Calculated properties

TiPdGe [F-43m], at 10 GPa by GW (G0W0@PBE) => calculated band gap 0.9 eV
cubic double perovskite Cs<sub>2</sub>KInCl<sub>6</sub> by rev-vdW-DF2 => volume 32 Å³ per atom
Sr<sub>2</sub>LaCu<sub>6</sub> [P6/mmm, #191] by r²SCAN => density 5.95 g/cm³, cohesive energy 3.50 eV/atom, states at Fermi level 0.622 per eV per atom
Mg2Si [Fm-3m], +0.5% biaxial strain in the (110) plane by PBEsol => volume 21 Å³ per atom [measured: unstrained Mg2Si (Fm-3m): volume 21.34 Å³/atom (diffraction)]
TiWRuNi [F-43m, #216] by PBEsol => volume 14 Å³ per atom
AgSbCl6 [R-3] by HSE06 => calculated band gap 2.1 eV
Li<sub>2</sub>NiOsH<sub>6</sub> [Fm-3m, #225] by r²SCAN => density 5.95 g/cm³, energy above competing phases 135 meV/atom, cohesive energy 3.16 eV/atom
RbGeH3 [P21/m] by G0W0@r2SCAN (with r2SCAN's spin-orbit coupling added) => calculated least direct gap by G0W0 with spin-orbit coupling 4.56 eV, calculated excess of the least direct gap over the band gap by G0W0 with spin-orbit coupling 0.10 eV
SnTaS2 [P-6m2] by r²SCAN => net moment 0.0 μB per atom
KCoVO<sub>4</sub> [I-4, #82] by r2SCAN+U => density 2.81 g/cm³
Mn2Nb2O9 [P1] by r2SCAN+U => density 5.08 g/cm³, energy above competing phases 38 meV/atom
MgIn2Te4 [I-4] by r²SCAN => electronic permittivity 7.33, lowest optical vibration at Γ 51 cm⁻¹, highest vibration at Γ, with the longitudinal shift 264 cm⁻¹